| Crystal | Space group | System | Theory | Remark | Mean electron mass [m_e] | measured |
|---|---|---|---|---|---|---|
| rock-salt barium sulfide | No. 225 | - | DFT (LDA) | - | 0.42 | - |
| CaMg2Bi2 intermetallic | No. 164 | under an applied pressure of 4 GPa | WC | - | 0.29 | - |
| Ca3PbSe4 (calcium lead selenide) | No. 221 | - | DFT (r2SCAN) | - | 0.15 | - |
| CdP2O6 | P-31m | - | DFT (LDA) | - | 0.39 | - |
| Ga2BAl3N6 | No. 157 | - | DFT (PBEsol) | - | 0.29 | - |
| zinc-blende AlAs | F-43m | -1% uniaxial strain along [111] | DFT (LDA) | - | 0.41 | unstrained AlAs (F-43m): electron mass = 0.71 m_e (density-of-states, X minimum) |
| rorisite (CaFCl) | P4/nmm | +1.5% biaxial strain in the (001) plane | DFT (LDA) | - | 0.63 | - |
| Zr8S12TeSe3 | - | nanosheet | DFT (PBEsol) | - | 0.41 | - |
| tetragonal lead titanate | No. 99 | under an applied pressure of 5 GPa | DFT (LDA) | doubtful | 0.63 | - |
| Sr2ZnN2 (strontium zinc nitride) | No. 139 | at the lattice parameters of Ca2ZnN2 | DFT (PBE) | doubtful | 1.10 | - |
| silver sulfide | No. 63 | - | DFT (r2SCAN) | - | 0.50 | Ag2S (P21/c): electron mass = 0.2 m_e (300 K) |
| ScTeI | No. 11 | - | r2SCAN+D4 | - | 1.27 | - |
| 2H-MoTe2 | P63/mmc | sheet, 1 layer | r2SCAN+rVV10 | - | 0.52 | - |
| alpha-GeTe | R3m | -0.8% biaxial strain in the (0001) plane | DFT (PBEsol) | - | 0.09 | - |
| ZnTe | F-43m | - | DFT (PBE) | - | 0.09 | electron mass = 0.12 m_e (weighted average over directions) |
| K2Sb2Al2O7 | No. 164 | - | r2SCAN+rVV10 | - | 0.65 | - |
| zinc-blende ZnS | - | - | DFT (r2SCAN) | - | 0.20 | electron mass = 0.2 m_e (infrared cyclotron resonance in pulsed fields) |
| Cu2SO4 | Fddd | - | r2SCAN+D4 | - | 0.85 | - |
| BGaP2 | No. 115 | - | MS2 | - | 0.26 | - |
| cubic BaF2 | Fm-3m | - | DFT (PBEsol) | - | 0.48 | - |
| barium peroxide | No. 62 | under an applied pressure of 4.5 GPa | DFT (r2SCAN) | doubtful | 2.12 | - |
| Dion–Jacobson RbSr2Nb3O10 | - | - | DFT (r2SCAN) | - | 0.45 | - |
| akimotoite (magnesium metasilicate) | - | under an applied pressure of 12 GPa | DFT (PBE) | - | 0.41 | - |
| zinc selenide | - | +2.25% biaxial strain in (001), no Poisson relaxation | DFT (PBE) | - | 0.09 | unstrained ZnSe (zincblende, F-43m): electron mass = 0.17 m_e (300 K, density-of-states) |